CsF6Sb (space group R-3, rhombohedral), H_i defect, under the most favorable growth conditions for the defect by r²SCAN with HSE06 band edges (remark: further charges may be stable) → defect formation energy at the valence band maximum (q = +1) -3.56 eV, defect formation energy at the valence band maximum (q = 0) 2.01 eV, defect formation energy at the valence band maximum (q = -1) 7.89 eV
wurtzite LaN (space group P63mc, hexagonal) by r2SCAN → zz component of the La electric-field-gradient tensor in its principal axis system 7.32 ×10²¹ V/m², η of the EFG at La 0.00, La quadrupolar coupling magnitude 36.5 MHz, highest NQR transition frequency for La 7.81 MHz, zz component of the N electric-field-gradient tensor in its principal axis system 0.57 ×10²¹ V/m², η of the EFG at N 0.00
ErCo3Ga2 (space group P6/mmm) by r2SCAN → smallest cobalt–cobalt separation d_min 2.39 angstrom, shortest Co–Ga bond length 2.44 angstrom, shortest Er–Co bond length 2.80 angstrom
alpha-cristobalite GeO2 (space group P41212, tetragonal), Si_Ge defect, under the most favorable growth conditions for the defect by r²SCAN with HSE06 band edges → energy of defect formation with the Fermi level at the gap centre 0.01 eV
HgMg4Se2Te3 (space group R3m, rhombohedral), -0.8% [11-20] uniaxial strain by PBEsol → calculated band-gap energy 0.73 eV
AgFrTl (space group P21/m, monoclinic) by r2SCAN → mean atomic volume 40.1 Å³/atom
Cu, +2% [001] uniaxial strain by AM05 → density of states within about 0.2 eV of the Fermi energy 0.296 states/eV per atom, mean magnitude of the group velocity on the Fermi surface 10.98 10⁵ m/s, isotropically averaged Drude plasma energy 9.120 eV, bare in-plane plasma frequency ω_p,ab 9.114 eV, c-axis Drude plasma frequency 9.134 eV, ρ_0λ averaged over transport directions 6.533 10⁻¹⁶ Ω m² [lab value: unstrained Cu (Fm-3m): plasma energy 8.9 eV, plasma energy 8.8 eV (Drude fit to optical data), plasma energy 8.8 eV (by fitting optical data)]
O5SbW (space group P1, triclinic) by r²SCAN+rVV10 → E_form -1.99 eV/atom